DFT results

Within r2SCAN, the orthorhombic TiRu3O8 (110) surface (Immm, no. 71) (outermost layer a half layer of Ti, subsurface O) is found to have an outer atoms move out from slab middle (Ti) of -0.45 Å.
Within r2SCAN+rVV10, trigonal GaPO4(0001) on a hexagonal MoTe2(0001) substrate is found to have a shortest distance across of 2.78 Å.
hexagonal Zr5CuSb3 (P6_3/mcm, no. 193) was studied in r2SCAN, where its shear modulus equals 73.2 GPa, its Young's modulus equals 184 GPa, its Poisson ratio equals 0.25, its density equals 7.86 g/cm³, its hydrostatic bulk modulus equals 124 GPa and its universal anisotropy index equals 0.12.
Within r2SCAN, orthorhombic PuNi (Cmcm, no. 63) is found to have a plasma frequency of 4.01 eV, a rms Fermi velocity of 2.82 ×10⁵ m/s, a resistivity times mean free path of 11.1 ×10⁻¹⁶ Ω m², a lowest plasma frequency of 3.50 eV, a highest plasma frequency of 4.30 eV and a resistivity times mean free path along best axis of 10.2 ×10⁻¹⁶ Ω m².
triclinic TaVTi2Se8 (P-1, no. 2) was studied in r2SCAN+rVV10, where its energy of formation equals -1.11 eV/atom.
Within r2SCAN+rVV10, tetragonal Cs2NbSeBr5 (I4mm, no. 107) is found to have an energy above hull of 0.0 meV/atom, a cohesive energy of 3.56 eV/atom and a density of 4.59 g/cm³.
trigonal KScSnBr6 (P-31c, no. 163) was studied in r2SCAN+rVV10, where its field gradient Vzz (K) equals 0.009 ×10²¹ V/m², its field gradient's asymmetry (K) equals 0.00, its quadrupole coupling size (K) equals 0.013 MHz, its highest NQR line (K) equals 0.007 MHz, its field gradient Vzz (Sc) equals -0.159 ×10²¹ V/m² and its field gradient's asymmetry (Sc) equals 0.00.
Within r2SCAN, triclinic Ba3Ge2B6O16 (P-1, no. 2) is found to have a volume of 11.9 Å³/atom. Measurements on Ba3Ge2B6O16 (P-1) find a volume of 11.74 Å³/atom (293 K, diffraction).
cubic HfTaRu2 (Fm-3m, no. 225) was studied in r2SCAN, where its plasma frequency equals 5.11 eV, its rms Fermi velocity equals 4.45 ×10⁵ m/s, its resistivity times mean free path equals 9.67 ×10⁻¹⁶ Ω m² and its spin polarisation of current equals 14 %.
Within B3LYP, of the electrons alone, at long wavelengths, paraelectric LiNbO3 (R-3c, no. 167) is found to have a birefringence of 0.102 and a refractive index of 2.294. When LiNbO3 (R3c) is measured, the size of the birefringence is 0.086 (single crystal, at 633 nm) and the refractive index is 2.286 (single crystal, n0).
monoclinic ordered Ge0.25Si0.75 (P2/m, no. 10) was studied in LDA (remark: doubtful: the gap is so narrow that the bands may be crossed or inverted), where its computed band gap equals 0.10 eV.
tetragonal Sc5ZrCo4 (P4/mmm, no. 123) was studied in r2SCAN, where its shear modulus equals 54 GPa and its Young's modulus equals 135 GPa.
Within r2SCAN, orthorhombic Fe5Rh3 (Cmmm, no. 65) is found to have a resistivity times mean free path along worst axis of 18.9 ×10⁻¹⁶ Ω m² and a spin polarisation of current of 77 %.
hexagonal TaNi3 (P6_3/mmc, no. 194) was studied in optB88-vdW, where its computed band gap equals 0.00 eV.
cubic V3Ni20B6 (Fm-3m, no. 225) was studied in r2SCAN, where its states at the Fermi level equals 0.72 per eV per atom.
Within r2SCAN, Cr2Ir (Cmcm) is found to have a longest distance from Cr to its first shell of neighbours of 2.808 Å.